Computed values

| Formula | Space group | System | Method | Result | observed |
|---|---|---|---|---|---|
| elemental silver (Ag) | Fm-3m, #225 | at a pressure of 5 GPa | PBE+D3(BJ) | mean atomic volume 16.2 A^3/atom | Ag (Fm-3m) at ambient pressure: volume = 16.87 Å³/atom (diffraction) |
| GaInSeTe | R3m, #160 | sheet, 2-layer-thick film | LDA | cleaving energy 0.19 J/m² | - |
| VMoAs2 | P63/mmc | - | r2SCAN | theoretical density 7.60 g/cm^3; energy relative to competing phases 34 meV per atom; atomisation energy per atom 4.46 eV/atom; N(E<sub>F</sub>) 0.64 per eV per atom | - |
| CsO<sub>6</sub>ScSn<sub>2</sub> | P2/m, #10 | - | r2SCAN+rVV10 | theoretical density 5.09 g/cm^3; atomisation energy per atom 5.25 eV/atom | - |